Reported measurements

Gd2IC (P63/mmc, 8 atoms per cell) | experimental | unit cell volume 185.1 Å³
MgGd (CsCl type, Pm-3m, Z = 1) | experimental | unit cell volume 55.66 Å³
H7C3SBr3O (Cc, Z = 4, 225 K, diffraction) | experimental | unit cell volume 925.3 Å³
Ag3AsS3 (proustite, R3c, hexagonal axes, 42 atoms per cell) | experimental | unit cell volume 876.2 Å³
YSnF7 (P21, 18 atoms per cell, 293 K, diffraction) | experimental | unit cell volume 259.8 Å³
NbN (cubic, Fm-3m, 8 atoms per cell, powder) | experimental | unit cell volume 84.32 Å³
TiPo (NiAs type, P63/mmc, Z = 2, 298 K) | experimental | unit cell volume 90.66 Å³
WC (P-6m2, Z = 1, 300 K, diffraction) | experimental | unit cell volume 20.75 Å³
GdGa (Cmcm, 8 atoms per cell) | experimental | unit cell volume 196.1 Å³
Li12Mg3Si4 (I-43d, 76 atoms per cell, diffraction) | experimental | unit cell volume 1221 Å³
Ge3N4 (Fd-3m, Z = 8, powder, X-ray diffraction) | experimental | unit cell volume 553.9 Å³
KC3O2NH (Pnma, Z = 8, 293 K, diffraction) | experimental | unit cell volume 783.1 Å³
Rb2PbCl6 (Fm-3m, 36 atoms per cell, diffraction) | experimental | unit cell volume 1060 Å³
TiTe2 (hexagonal, P-3m1, 3 atoms per cell) | experimental | unit cell volume 79.88 Å³
FeAl (B2, Pm-3m, 2 atoms per cell, κ2 phase in aluminium bronze) | experimental | unit cell volume 24.39 Å³
ThCu2P2 (P-3m1, Z = 1, X-ray diffraction) | experimental | unit cell volume 90.9 Å³